We ran HSE06 hybrid DFT on AcCuSbH [#156] and found that its theoretical energy gap is 0.82 eV.
We ran HSE06 hybrid DFT on CsMgI3 [P63/mmc] and found that its theoretical energy gap is 4.05 eV. Experimentally, CsMgI3 (P63/mmc) has a band gap of 4.8 eV (CsNiCl3 type, approximate value).
When CsBeUSe3 [Cmcm] is calculated with HSE06 hybrid DFT, the theoretical energy gap is 1.09 eV.
When MgCr4S8 [F-43m] is calculated with HSE06 hybrid DFT, the theoretical energy gap is 0.00 eV.
When Ti3S3SeTe2 [#8] is calculated with TM, the theoretical energy gap is 0.16 eV.
We ran DD-r2SCANH on MgZn3Se3Te [#38] (+1.5% biaxial strain in the (001) plane) and found that its theoretical energy gap is 2.66 eV.
We ran SOGGA on the (010) surface of La3Pd3Ge [Imm2] (10.8 Å film) and found that its theoretical energy gap is 0.00 eV.
When Mg3Zn2Se2Te3 [#160] (+3% biaxial strain in the (10-10) plane) is calculated with DD-RSH-CAM, the theoretical energy gap is 2.10 eV.
When MgCdZn2S4 [#82] is calculated with TASK, the theoretical energy gap is 3.81 eV.
We ran HSE06 hybrid DFT on ordered Mg0.2Hg0.8Se [#156] and found that its theoretical energy gap is 0.22 eV.
We ran HISS on rock-salt ZrN [Fm-3m] (+2.25% shear strain between [001] and [110]) and found that its theoretical energy gap is 0.00 eV. As measured, unstrained ZrN (Fm-3m) has a band gap of 0 eV (a metal, no gap).
When BiSbO4 [#88] is calculated with HSE06 hybrid DFT, the theoretical energy gap is 3.72 eV.
When Zr4ZnIn [#12] is calculated with r2SCAN meta-GGA, the theoretical energy gap is 0.00 eV.
When Ce6Mg23Si [Fm-3m] is calculated with r2SCAN meta-GGA, the theoretical energy gap is 0.00 eV.
We ran HSE06 hybrid DFT on V2Mo2O11 [#5] and found that its theoretical energy gap is 2.47 eV.
When MgBi2O4 [#12] (at 1.5 GPa) is calculated with r2SCAN0+SOC, the theoretical energy gap is 3.86 eV.
We ran HSE06 hybrid DFT on PuSI [#59] and found that its theoretical energy gap is 1.66 eV.
We ran HSE06 hybrid DFT on the (100) surface of Cu3SbTe4 [I-42m] (6.0 Å film) and found that its theoretical energy gap is 0.00 eV.
When Sc6Ga2ON [#225] is calculated with r2SCAN meta-GGA, the theoretical energy gap is 0.00 eV.
We ran DD-RSH-CAM on Li8SnGeO8 [Amm2] and found that its theoretical energy gap is 7.23 eV.
We ran HSE06 hybrid DFT on Tl2USb2S6 [P-1] and found that its theoretical energy gap is 2.24 eV.
We ran DFT-LDA on LiAlSe2 [I-42d] and found that its theoretical energy gap is 2.81 eV. In the lab, LiAlSe2 (Pna21) shows a band gap of 3.6 eV (powder, optical band gap).
We ran rVV10 on rock-salt SrS [Fm-3m] and found that its theoretical energy gap is 2.39 eV. When it is measured, the band gap is 4.3 eV (face-centred cubic).
When Cs3Sr2PaS6 [#12] is calculated with HSE06 hybrid DFT, the theoretical energy gap is 3.45 eV.
We ran r2SCAN meta-GGA on PdAg [#227] and found that its theoretical energy gap is 0.00 eV.
We ran GW (G0W0 from r2SCAN) on Ca2V2O7 [#12] and found that its theoretical energy gap is 5.58 eV. Experiment gives Ca2V2O7 (P-1) a band gap of 2.67 eV (powder, UV-visible absorption edge).
We ran HSE06 hybrid DFT on Mn3O4F2 [C2/m] and found that its theoretical energy gap is 1.88 eV.
We ran GW (G0W0 from HSE06) on Si7C [#215] and found that its theoretical energy gap is 0.47 eV.
When C13H11CoNO6 [#2] is calculated with HSE06 hybrid DFT, the theoretical energy gap is 3.58 eV.
When CuCd(SeO3)2 [#14] is calculated with r2SCAN+U, the theoretical energy gap is 2.29 eV.
When PbGe2O6 [#162] is calculated with QSGW, the theoretical energy gap is 3.31 eV.
We ran DFT-LDA on Hf2SiGeO8 [I-4m2] and found that its theoretical energy gap is 5.00 eV.